Simulation summary

Within r²SCAN, wolframite-type ScNbO4 (space group P2/c) is found to have an electron Fröhlich coupling constant of 2.99, an electron polaron binding energy of 268 meV, an electron-polaron mass m_pol of 4.0 mₑ and a mean polar LO phonon energy of 86 meV. rhombohedral PbMnIn4S8 (space group #160) was studied in r²SCAN, where its Fermi-level DOS including spin-orbit effects equals 0.11 per eV per atom. Within r2SCAN with HSE06 band edges, H in an interstitial position in monoclinic Ca3Al2As4 (space group #15) (in the growth limit that most favours this defect) is found to have a formation energy in the +1 charge state with the Fermi level at the valence band maximum of 1.07 eV. ilmenite-type CdTiO3 was studied in r²SCAN, where its wavenumber of the most intense infrared band equals 396 1/cm, its maximum IR mode intensity equals 1584 km/mol, its sum of infrared (IR) band intensities equals 6012 km/mol and its highest LO frequency of the IR-active modes equals 743 1/cm. Within HSE06, the Ga-Ti pair (Ga_Zr–Ti_Zr) in monoclinic ZrO2 (space group #14) (remark: a level of Ga_Zr–Ti_Zr may be missing) is found to have a total spin moment for q = 0 of 1 Bohr magnetons, a total spin moment for q = -1 of 0 Bohr magnetons, a total spin moment for q = -2 of 1 Bohr magnetons and a total spin moment for q = -3 of 2 Bohr magnetons. tetragonal Cu2InAlSe4 (space group #121) was studied in r²SCAN, where its zz component of the Cu electric-field-gradient tensor in its principal axis system equals -0.91 ×10²¹ V/m², its asymmetry parameter of the electric field gradient at Cu equals 0.00, its magnitude of the Cu quadrupole coupling constant equals 4.86 MHz, its highest pure quadrupole resonance frequency of copper equals 2.43 MHz, its zz component of the In electric-field-gradient tensor in its principal axis system equals 3.15 ×10²¹ V/m² and its asymmetry parameter of the electric field gradient at In equals 0.00. GdSbSO2 (space group Cm) was studied in HSE06, where its calculated electronic band gap equals 2.41 eV. TiAg2Sb (space group P4/mmm) (on the lattice of TiCu2Sb) was studied in r²SCAN, where its ρab (phonon-limited, 300 K) equals 9.360 uOhm cm, its c-axis electron-phonon resistivity at 300 K equals 14.82 uOhm cm, its electron-phonon coupling parameter equals 0.148 and its electron mean free path λ (300 K) equals 14.02 nm. Within r2SCAN+rVV10 with HSE06 band edges, the orthorhombic Ta3N5(110)/hexagonal WSe2(0001) interface is found to have a valence band discontinuity ΔEv (positive if higher in Ta3N5) of -0.72 eV and a conduction band discontinuity ΔEc (positive if higher in Ta3N5) of 0.10 eV. Within r²SCAN, rhombohedral Cu2Cr3TiS8 (space group #166) is found to have a slope of ln(magnetic moment) vs. ln(volume) of 0.57 and a bulk modulus of 96.2 GPa. Within r²SCAN, FeGe2 (space group I4/mcm) (at 9 GPa) is found to have a magnetic moment of 0.47 μ_B/atom. MnFe3V2(PO4)6 (space group P1) was studied in r2SCAN+U, where its ΔHf equals -2.30 eV atom⁻¹. Within r2SCANh, orthorhombic In2Ga2AsSb3 (space group #25) (-2% equibiaxial strain in (100)) is found to have a calculated min. direct gap of 0.409 eV. gamma-CuBr (space group F-43m) was studied in r²SCAN, where its mean atomic volume equals 22.6 Å3/atom. As measured, it has a volume of 23.09 Å³/atom (diffraction). hexagonal Pd2Co3In3 (space group #189) was studied in GGA-PBEsol, where its ΔHf equals 0.07 eV atom⁻¹. Within r²SCAN, HoIr3B2 (space group P6/mmm) is found to have an ε2 at 3 eV excluding the intraband (Drude) term of 18 and an ε2 at 5 eV excluding the intraband (Drude) term of 10.